1. UNi5 in F-43m: r²SCAN E_hull 6 meV/atom, cohesive energy of the solid 5.00 eV per atom, density of states at the Fermi level 0.60 per eV per atom, unenhanced Sommerfeld coefficient γ 8.46 mJ/(mol K²), density 11.71 g/cc, formation energy with SOC -0.258 eV per atom [expt.: density 11.3 g/cm³, formation enthalpy -237.2 kJ/mol (295 K, solution calorimetry in liquid aluminium)]
2. SrPtGe3 in #107: r²SCAN Cv (T = 50 K) 48.0 J/(mol K), Cv (T = 100 K) 91.5 J/(mol K), Cv (T = 200 K) 114.5 J/(mol K), Cv (T = 298 K) 120.0 J/(mol K), Cv (T = 600 K) 123.5 J/(mol K), Cv (T = 1000 K) 124.5 J/(mol K)
3. TiNi9As2 in P4/mmm: r²SCAN E_hull 52 meV/atom, cohesive energy of the solid 4.59 eV per atom, density of states at the Fermi level 0.60 per eV per atom, unenhanced Sommerfeld coefficient γ 16.9 mJ/(mol K²), density 8.92 g/cc
4. CuGaSe2 in P3m1: r²SCAN Cv (T = 50 K) 36.0 J/(mol K), Cv (T = 100 K) 68.4 J/(mol K), Cv (T = 200 K) 89.6 J/(mol K), Cv (T = 298 K) 94.8 J/(mol K), Cv (T = 600 K) 98.4 J/(mol K), Cv (T = 1000 K) 99.2 J/(mol K)
5. Se-Ge-Sn glass (21 at.% Ge and 12 at.% Sn, balance Se): r2SCAN+rVV10 (remark: a learned potential made the glass) phonon contribution to the entropy at 300 K 4.94 k_B per atom, zero-point energy per atom 26.9 meV/atom
6. non-crystalline Ga-Fe-Co (18.8 at.% Fe and 6.2 at.% Co, balance Ga): r²SCAN (remark: a learned potential made the glass) phonon contribution to the entropy at 300 K 4.40 k_B per atom, zero-point energy per atom 29.2 meV/atom
7. Sc4RuPd3 in P4/mmm: r²SCAN E_hull 6 meV/atom, cohesive energy of the solid 5.21 eV per atom, density of states at the Fermi level 0.46 per eV per atom, unenhanced Sommerfeld coefficient γ 8.72 mJ/(mol K²), density 7.14 g/cc
8. Ni3PtAl8 in #221: PBEsol+DMFT Sommerfeld parameter γ 11.16 mJ/(mol K²)